First-principles data

Formula & Space group & System & expt. & Theory & V/N [Å³ per atom] \\
\hline
Rh$_{6}$CuZn & C2/m, no. 12 & - & - & r2SCAN & 13.4 \\
SnPtS$_{2}$Te$_{2}$ & P3m1, no. 156 & (0001)-plane biaxial strain: +2% & - & rVV10 & 25.9 \\
delafossite CuInO$_{2}$ & - & - & volume 13.60 Å³/atom (diffraction) & SevenNet-0 (machine-learned potential) & 14.2 \\
Ca$_{3}$RuN$_{3}$ & P6$_{3}$/m, no. 176 & - & - & r2SCAN & 16.4 \\
Sn2Ge3STe4 & C2/m & - & - & SevenNet-l3i5 (machine-learned potential) & 27.9 \\
AlHf$_{3}$N$_{5}$ & Cmcm, no. 63 & - & - & r2SCAN & 11.1 \\
Ag$_{2}$Al$_{2}$SSe$_{3}$ & C2, no. 5 & uniaxial strain ε = +3.6% along [100] & - & PBEsol & 23.3 \\
CuB2O4 & I-42d & - & volume 8.82 Å³/atom (diffraction) & BLYP & 9.3 \\